Simulation summary

Hf2TaC2N (P-3m1) by DFT-PBEsol -> minimum optical phonon frequency ω$_{min}$ at the Γ point (imaginary modes negative) 108.6 cm-1, mean linear expansion coefficient α at 300 K 5.290 ppm/°C, CTE perpendicular to c at 300 K 4.805 ppm/°C, α$_{c}$ at 300 K 6.260 ppm/°C, mean Gruneisen parameter ⟨γ⟩ (300 K) 1.698, isobaric heat capacity C$_{p}$ at T = 300 K 114.72 J/(mol K)
ScPd (Pm-3m) by DFT-PBEsol -> mean linear expansion coefficient α at 300 K 13.20 ppm/°C, mean Gruneisen parameter ⟨γ⟩ (300 K) 2.118, isobaric heat capacity C$_{p}$ at T = 300 K 49.96 J/(mol K), S(298.15 K) 79.36 J/(mol K)
Li$_{2}$NaP$_{2}$ (I4/mmm) by PBEsol, harmonic -> upper bound over lower bound of the lowest phononic bandgap from DFT-PBEsol (taken as 1 without a gap) 1.41, zero-point vibrational energy calculated with PBEsol 47.4 meV per atom, vibrational entropy at 298 K (PBEsol) 123.5 J/(mol K), isochoric heat capacity at T = 298 K from harmonic lattice dynamics (DFT-PBEsol) 108.0 J/(mol K)
CoO$_{6}$SrTe$_{2}$ (P2$_{1}$) by PET-OMat, harmonic, at constant volume, on a structure that the potential relaxed and DFT didn't -> harmonic phonon heat capacity at 298 K calculated with a machine-learned potential 206 J/(mol K)
Ni$_{7}$O$_{8}$ (Fm$\bar{3}$m) by a learned potential, harmonic, on a structure that the potential relaxed and DFT didn't -> upper edge divided by lower edge of the lowest-frequency gap in the phonon spectrum computed with a machine-learning force field (1 without a gap) 1, zero-point energy from a machine-learned potential 64.7 meV per atom, harmonic lattice entropy at 298 K from ML force field phonons 262 J/(mol K)
Mg$_{2}$PmTm (Fm$\bar{3}$m) by PBEsol, quasi-harmonic to first order, at constant pressure, with the electrons' part, if any -> isobaric heat capacity C$_{p}$ at 300 K (PBEsol) 100.0 J/(mol K)
maldonite (Au$_{2}$Bi), under 2 GPa pressure by PET-OMAD-S (machine-learned potential) -> minimum optical phonon frequency ω$_{min}$ at the Γ point (imaginary modes negative) 18.99 cm-1, mean linear expansion coefficient α at 300 K 13.92 ppm/°C, mean Gruneisen parameter ⟨γ⟩ (300 K) 2.730, isobaric heat capacity C$_{p}$ at T = 300 K 76.35 J/(mol K), S(298.15 K) 164.34 J/(mol K)
KNaNiF6 (F-43m), temperature: 300 by self-consistent phonons (a learned potential corrected by PBEsol, on DFT's structure as the potential relaxed it when warm) -> vibrational entropy at 300 K (SCPH, PBEsol-corrected ML potential) 254.7 J/(mol K), onset temperature of dynamic stability by SCPH using a PBEsol-corrected machine-learning potential 310 K
Al$_{2}$As$_{3}$B (P3m1) by DFT-PBEsol -> minimum optical phonon frequency ω$_{min}$ at the Γ point (imaginary modes negative) 61.70 cm-1, mean linear expansion coefficient α at 300 K 4.486 ppm/°C, CTE perpendicular to c at 300 K 5.766 ppm/°C, α$_{c}$ at 300 K 1.926 ppm/°C, mean Gruneisen parameter ⟨γ⟩ (300 K) 0.619, isobaric heat capacity C$_{p}$ at T = 300 K 127.08 J/(mol K)
hexagonal close-packed Zr by DFT-PBEsol -> minimum optical phonon frequency ω$_{min}$ at the Γ point (imaginary modes negative) 69.35 cm-1, mean linear expansion coefficient α at 300 K 5.400 ppm/°C, mean Gruneisen parameter ⟨γ⟩ (300 K) 0.868, isobaric heat capacity C$_{p}$ at T = 300 K 25.00 J/(mol K), S(298.15 K) 40.92 J/(mol K) [expt.: linear thermal expansion coefficient 5.78 10⁻⁶/K (hcp), Grüneisen parameter 0.77 (at normal volume (V/V0 = 1)), heat capacity 25.36 J/(mol K) (α, hcp, 293 K), standard entropy 38.9 J/(mol K) (hcp, 298 K)]
B$_{4}$Ti$_{3}$ (Immm) by PBEsol, quasi-harmonic to first order, at constant pressure -> isobaric heat capacity C$_{p}$ at 300 K (PBEsol) 116.9 J/(mol K)
Cl$_{2}$F$_{2}$Ti (C2/m) by a learned potential, harmonic, on a structure that the potential relaxed and DFT didn't -> upper edge divided by lower edge of the lowest-frequency gap in the phonon spectrum computed with a machine-learning force field (1 without a gap) 1, zero-point energy from a machine-learned potential 48.8 meV per atom, harmonic lattice entropy at 298 K from ML force field phonons 140.0 J/(mol K)
CCsF$_{2}$N$_{2}$Y (Pnma) by a learned potential, harmonic, on a structure that the potential relaxed and DFT didn't -> upper edge divided by lower edge of the lowest-frequency gap in the phonon spectrum computed with a machine-learning force field (1 without a gap) 1.03, zero-point energy from a machine-learned potential 70.0 meV per atom, harmonic lattice entropy at 298 K from ML force field phonons 211.4 J/(mol K)
Be$_{7}$FNbO$_{9}$ (P2) by a learned potential, harmonic, at constant volume, on a structure that the potential relaxed and DFT didn't -> harmonic phonon heat capacity at 298 K calculated with a machine-learned potential 250 J/(mol K)
BeRh$_{2}$Si (Fm$\bar{3}$m) by r²SCAN, harmonic, at constant volume -> harmonic heat capacity C$_{V}$ at 298 K (r2SCAN) 86.8 J/(mol K)
rock-salt SY, under 1 GPa pressure by PET-OMAD-S (machine-learned potential) -> mean linear expansion coefficient α at 300 K 10.79 ppm/°C, mean Gruneisen parameter ⟨γ⟩ (300 K) 1.746, isobaric heat capacity C$_{p}$ at T = 300 K 46.22 J/(mol K), S(298.15 K) 58.76 J/(mol K)
KZrBO4 (Pnma) by a learned potential, harmonic, at constant volume, on a structure that the potential relaxed and DFT didn't -> harmonic phonon heat capacity at 298 K calculated with a machine-learned potential 120.4 J/(mol K)
zircon-type O$_{4}$PY by PET-OMAD-S (machine-learned potential) -> mean linear expansion coefficient α at 300 K 4.663 ppm/°C, CTE perpendicular to c at 300 K 4.238 ppm/°C, α$_{c}$ at 300 K 5.514 ppm/°C, mean Gruneisen parameter ⟨γ⟩ (300 K) 0.825, isobaric heat capacity C$_{p}$ at T = 300 K 101.22 J/(mol K), S(298.15 K) 94.56 J/(mol K) [expt.: linear thermal expansion coefficient 5.7 10⁻⁶/K (zircon, 298 to 1273 K, dilatometer), linear thermal expansion coefficient 5.4 10⁻⁶/K (xenotime, high-temperature XRD), linear thermal expansion coefficient 6 10⁻⁶/K (zircon, along c, 293 to 1293 K, high-temperature XRD), heat capacity 99.24 J/(mol K) (298.15 K, experimental value quoted from Gavrichev et al. 2010), standard entropy 93.84 J/(mol K) (298.15 K, experimental value quoted from Gavrichev et al. 2010)]
Na13Ca2U2P3 (P-3m1) by PET-OMat, harmonic, at constant volume, on a structure that the potential relaxed and DFT didn't -> harmonic phonon heat capacity at 298 K calculated with a machine-learned potential 482 J/(mol K)
AgMgPd$_{2}$ (P4/mmm) by r²SCAN, harmonic, at constant volume -> harmonic heat capacity C$_{V}$ at 298 K (r2SCAN) 94.4 J/(mol K)
Bi$_{2}$Se$_{6}$Sn$_{3}$ (C2/m) by a learned potential, harmonic, on a structure that the potential relaxed and DFT didn't -> upper edge divided by lower edge of the lowest-frequency gap in the phonon spectrum computed with a machine-learning force field (1 without a gap) 1, zero-point energy from a machine-learned potential 17.2 meV per atom, harmonic lattice entropy at 298 K from ML force field phonons 527 J/(mol K)
CaN$_{3}$Ti$_{2}$ (P$\bar{3}$m1) by PET-MAD, harmonic, on a structure that the potential relaxed and DFT didn't -> upper edge divided by lower edge of the lowest-frequency gap in the phonon spectrum computed with a machine-learning force field (1 without a gap) 1, zero-point energy from a machine-learned potential 69.3 meV per atom, harmonic lattice entropy at 298 K from ML force field phonons 94.8 J/(mol K)
NiSSi (Pca2$_{1}$) by PBEsol, harmonic -> upper bound over lower bound of the lowest phononic bandgap from DFT-PBEsol (taken as 1 without a gap) 1.02, zero-point vibrational energy calculated with PBEsol 54.0 meV per atom, vibrational entropy at 298 K (PBEsol) 60.9 J/(mol K)
chalcopyrite CuInTe$_{2}$, temperature: 300 by self-consistent phonons (a learned potential corrected by r²SCAN, on DFT's structure as the potential relaxed it when warm) -> vibrational free energy at 300 K from SCPH with an r2SCAN-corrected potential -55.1 meV per atom, vibrational entropy at 300 K by SCPH in a potential corrected to r2SCAN 174.0 J/(mol K), dynamical stabilization temperature (SCPH, r2SCAN-corrected potential) 0.0 K [expt.: standard entropy 180.8 J/(mol K) (298 K, integrated from measured Cp, low-temperature calorimetry)]
LiMn2FeO6 (R3) by PET-OMat, quasi-harmonic to first order, at constant pressure, on a structure that the potential relaxed and DFT didn't -> constant-pressure heat capacity at 300 K from a machine-learning potential 189 J/(mol K)
BiMg$_{6}$Sb$_{3}$ (Cm) by PET-OMAD-S (machine-learned potential) -> mean linear expansion coefficient α at 300 K 22.92 ppm/°C, mean Gruneisen parameter ⟨γ⟩ (300 K) 1.948, isobaric heat capacity C$_{p}$ at T = 300 K 247.0 J/(mol K), S(298.15 K) 390.1 J/(mol K)
LiNiO$_{2}$ (P2$_{1}$/c) by harmonic phonons (r²SCAN+U, with PBEsol+U's Born charges) -> ratio of upper to lower edge of the lowest phonon band gap (r2SCAN+U, 1 if no gap) 1, E$_{ZPE}$ (r²SCAN+U) 71.6 meV per atom, vibrational contribution to the entropy at T = 298 K from r2SCAN with a Hubbard U correction 60.4 J/(mol K), C$_{V}$ at 298 K (harmonic, r²SCAN+U) 74.4 J/(mol K)
KFeO2 (Pna21), element: K by a learned potential, harmonic, at constant volume, on a structure that the potential relaxed and DFT didn't -> harmonic phonon heat capacity at 298 K calculated with a machine-learned potential 81.6 J/(mol K)
B2 HfRu (Pm$\bar{3}$m) by DFT-PBEsol -> mean linear expansion coefficient α at 300 K 6.196 ppm/°C, mean Gruneisen parameter ⟨γ⟩ (300 K) 1.666, isobaric heat capacity C$_{p}$ at T = 300 K 48.24 J/(mol K), S(298.15 K) 67.70 J/(mol K)
Be (P6$_{3}$/mmc), under 1.5 GPa pressure by PET-OMAD-S (machine-learned potential) -> minimum optical phonon frequency ω$_{min}$ at the Γ point (imaginary modes negative) 472.5 cm-1, mean linear expansion coefficient α at 300 K 11.42 ppm/°C, CTE perpendicular to c at 300 K 12.45 ppm/°C, α$_{c}$ at 300 K 9.360 ppm/°C, mean Gruneisen parameter ⟨γ⟩ (300 K) 1.307, isobaric heat capacity C$_{p}$ at T = 300 K 15.66 J/(mol K) [expt.: Be (A3, P63/mmc) at ambient pressure: linear thermal expansion coefficient 11 10⁻⁶/K (single crystal, along c); Be (P63/mmc) at ambient pressure: Grüneisen parameter 1.17 (at normal volume (V/V0 = 1)), heat capacity 16.44 J/(mol K) (298.15 K); Be (hcp, P63/mmc) at ambient pressure: linear thermal expansion coefficient 12.4 10⁻⁶/K; Be (α, hcp, P63/mmc) at ambient pressure: linear thermal expansion coefficient 12 10⁻⁶/K (in the basal plane, 293 K)]
CNTi$_{2}$ (R$\bar{3}$m) by PBEsol, quasi-harmonic to first order, at constant pressure -> isobaric heat capacity C$_{p}$ at 300 K (PBEsol) 72.4 J/(mol K)
Ba$_{2}$BiPdS (P6$_{3}$/mmc) by a learned potential, harmonic, on a structure that the potential relaxed and DFT didn't -> upper edge divided by lower edge of the lowest-frequency gap in the phonon spectrum computed with a machine-learning force field (1 without a gap) 1, zero-point energy from a machine-learned potential 19.1 meV per atom, harmonic lattice entropy at 298 K from ML force field phonons 231.0 J/(mol K)